DFT results

hexagonal quicksilver in P6/mmm, no. 191 (without spin polarization) was studied in DFT (r2SCAN), where its formation energy equals -0.01 eV per atom. hexagonal NpGa2 in P6_3/mmc, no. 194 was studied in DFT (r2SCAN), where its largest atomic moment equals 3.82 μB, its magnetisation equals 0.00 T, its size of the spin polarisation at Fermi level equals 0.0 % and its lead of parallel spins over the best other order equals -175 meV per magnetic atom. As measured, NpGa2 (P6/mmm) has an ordered moment of 2.39 μB (for Np, Mössbauer spectroscopy and magnetization). Within DFT (r2SCAN), rhombohedral Fe3Co3Pd2 in R-3m, no. 166 is found to have a largest atomic moment of 3.16 μB, a magnetisation of 1.79 T, a size of the spin polarisation at Fermi level of 58 % and a lead of parallel spins over the best other order of 175 meV per magnetic atom. orthorhombic AlB3N3P in Imm2, no. 44 was studied in rev-vdW-DF2, where its volume equals 11.4 Å³ per atom. rock-salt CsF in Fm-3m was studied in DFT (PBE), where its volume equals 28.5 Å³ per atom. Experiment gives it a volume of 27.11 Å³/atom (diffraction). Within r2SCAN, for the best-conducting or the mean polarisation, orthorhombic Mg3Pd3Sn2Ge in Imm2, no. 44 is found to have an energy of the lowest plasmon for the best-conducting or the mean polarisation of 2.75 eV. orthorhombic sodium rhenate(VII) in Pnma, no. 62 was studied in hybrid DFT (HSE06), where its calculated least direct gap equals 6.20 eV, its calculated band gap with spin-orbit coupling equals 6.17 eV, its density equals 4.27 g/cm³ and its energy above competing phases equals -201 meV/atom. Experiment gives NaReO4 (I41/a) a density of 5.39 g/cm³ (298 K). Within DFT (PBE), tetragonal Ti2AgAl in I4/mmm, no. 139 (in the Ti2CuAl lattice) is found to have a density of states within about 0.2 eV of the Fermi level of 1.135 states/eV per atom, a mean Fermi velocity of 3.284 10⁵ m/s and a largest spin moment on one atom of 0.000 μB.